Laboratory data

By experiment, one obtains for BaFe2O4 (Cmc21, 56 atoms per cell, diffraction) a cell volume V of 866.4 Å³.